{"formula": "LaWN3", "sg": "P4/mbm", "xc": "HSE06 hybrid DFT", "theoretical band gap with SOC [eV]": 0.00, "experiment": "LaWN3 (R3c): band gap 1.2 eV (powder)"}
{"formula": "Mn8O10Cl3", "sg": "P1", "xc": "r2SCAN+U", "energy separation to the next valence band of the same spin [eV]": 0.02}
{"formula": "Ag5Pd5Sn2", "sg": "Pmmm", "xc": "r2SCAN meta-GGA", "cell volume per atom [Å^3/atom]": 16.9}
{"formula": "Li4Pt3Si", "sg": "R32", "xc": "r2SCAN with spin–orbit coupling", "remark": "The undoped crystal's own electrons and holes change the coefficient by 10 μV/K or more up to 10²¹ per cm³ at 300 K, up to 10²¹ at 600 K and up to 10²¹ at 900 K, and the second set's often at heavier doping and lower temperature too. Those values hang on the overlap, and on giving electrons and holes the same relaxation time. HSE06 gives these bands no gap", "ratio of electrical conductivity to relaxation time at 300 K without doping [×10¹⁸ per Ω m s]": 170, "ratio of electrical conductivity to relaxation time at 600 K without doping [×10¹⁸ per Ω m s]": 170, "ratio of electrical conductivity to relaxation time at 900 K without doping [×10¹⁸ per Ω m s]": 170}
{"formula": "ThCo2Sn2", "sg": "P4/nmm", "xc": "r2SCAN meta-GGA", "C*_ab": 3, "CIELAB lightness": 75.5, "a*": 0.00, "b* component in CIE L*a*b* color space": 3, "minimum plasma energy over polarizations [eV]": 1.68, "E_p,mid/E_p,max of the three principal plasma energies": 0.84}
{"formula": "Be2PoTe", "sg": "I-42d", "xc": "HSE06+D3", "theoretical band gap [eV]": 2.21}
{"formula": "RbPt2F11", "sg": "Ibam", "xc": "r2SCAN meta-GGA", "NN Pt–F separation [Å]": 1.88, "NN Rb–F separation [Å]": 2.92}
{"formula": "KNbO3", "sg": "Pm-3m", "case": "+2% uniaxial strain along [001]", "xc": "DD-PBE0", "threshold energy for strong absorption (10 per micrometer) [eV]": 3.509, "optical reflectivity at a wavelength of 589 nm [%]": 17.04, "n(589 nm)": 2.406, "k at 589 nm": 0.000, "n(193 nm)": 1.381, "k at 193 nm": 1.880, "experiment": "unstrained KNbO3 (Amm2): refractive index 2.3"}
{"formula": "Ir3Fe3Cu2", "sg": "Cmmm", "case": "-2.4% biaxial strain in the (001) plane", "xc": "GGA-PBEsol", "near-Fermi-level density of states (DOS, window half-width ≈ 0.2 eV) [states/eV per atom]": 0.933, "spin polarization near the Fermi level [%]": 3.77, "maximum spin magnetic moment on a single atom [μB]": 2.538, "strain-induced change in total energy [meV per atom]": 16.25, "average in-plane stress (σ_xx + σ_yy)/2 (tensile > 0) [GPa]": -9.160}
{"formula": "Mg6Ga5Bi", "sg": "Cmmm", "xc": "r2SCAN meta-GGA", "spectral width of the indefinite-permittivity range [eV]": 0.00, "avg. Im ε_inter for λ from 800 to 2500 nm": 37}
{"formula": "CsReCl2F6", "sg": "P2_1/c", "xc": "r2SCAN meta-GGA", "Re spin moment magnitude (with SOC) [μB]": 0.88, "net spin magnetic moment including spin–orbit interaction [μB per formula unit]": 1.94}
{"formula": "La4YSn3", "sg": "I4/mcm", "xc": "r2SCAN meta-GGA", "plasma frequency [eV]": 2.02, "root-mean-square Fermi velocity [×10⁵ m/s]": 2.48, "resistivity–mean free path product (ρλ) [×10⁻¹⁶ Ω m²]": 34.9, "lowest Drude plasma frequency [eV]": 1.66, "maximum plasma frequency [eV]": 2.59, "ρλ along the most favorable axis [×10⁻¹⁶ Ω m²]": 26.7}